Calculated properties

SrRu2Se6 (No. 162)
functional: PBEsol
remark: without LO-TO splitting
highest Γ-point phonon frequency: 232 cm^-1

GeO2 (No. 119)
functional: r²SCAN+D3(BJ)
remark: without LO-TO splitting
highest Γ-point phonon frequency: 953 cm^-1
measured: GeO2 (rutile, P42/mnm): highest zone-centre phonon 870 cm⁻¹ (single crystal, nonpolarized backscattering Raman)

ZnCoSnO4 (No. 74)
functional: r²SCAN+U
remark: without LO-TO splitting
highest Γ-point phonon frequency: 644 cm^-1

YSc2InC (No. 123)
functional: PBEsol
remark: without LO-TO splitting
highest Γ-point phonon frequency: 450 cm^-1

Ti3ZnN (Cmcm)
functional: r2SCAN
remark: without LO-TO splitting
highest Γ-point phonon frequency: 613 cm^-1

Ge2TeS2 (No. 9)
functional: r²SCAN+rVV10
remark: without LO-TO splitting
highest Γ-point phonon frequency: 410 cm^-1

petalite (LiAlSi4O10)
functional: r2SCAN
remark: without LO-TO splitting
highest Γ-point phonon frequency: 1212 cm^-1

NbTiAl (No. 74)
functional: PBEsol
remark: without LO-TO splitting
highest Γ-point phonon frequency: 493 cm^-1

Ca6Sn2NH (No. 225)
functional: r2SCAN
remark: without LO-TO splitting
highest Γ-point phonon frequency: 726 cm^-1

Ta3WRu2 (No. 74)
functional: PBEsol
remark: without LO-TO splitting
highest Γ-point phonon frequency: 210 cm^-1

Mg2CuAlSe4 (No. 121)
functional: r2SCAN
remark: without LO-TO splitting
highest Γ-point phonon frequency: 349 cm^-1

GeTe (No. 59)
functional: r²SCAN+rVV10
remark: has imaginary modes; without LO-TO splitting
highest Γ-point phonon frequency: 109 cm^-1
measured: GeTe (rhombohedral ferroelectric, R3m): highest zone-centre phonon 127 cm⁻¹ (Raman scattering)